Simulation summary

Formula; Symmetry; Case; Theory; Magnetic moment per atom [μB per atom]; observed
vanadium nickel palladium arsenide V3Ni2Pd2As4; Pm, #6; -; DFT (r2SCAN); 0.1; -
alpha-B2O3; -; -; PBE0; 0.0; -
ZnInAl2AsSe4; P1, #1; -; r2SCAN+rVV10; 0.0; -
sodium chromium fluoride Na3Cr4F12; R-3, #148; -; r2SCAN+U; 0.8; -
HfFe2; Fd-3m; spins tetrahedral; DFT-PBEsol; 0.0; HfFe2 (Fd-3m): net moment = 1.12 μB/atom (at 4.2 K)
Ta4MnNi; I422; -; DFT (r2SCAN); 0.2; -
lutetium iron chromium oxide LuFe2CrO6; R3, #146; -; DFT (r2SCAN); 0.3; -
Y-Zr-Ni compound Y2ZrNi9; R-3m, #166; -; DFT (r2SCAN); 0.1; -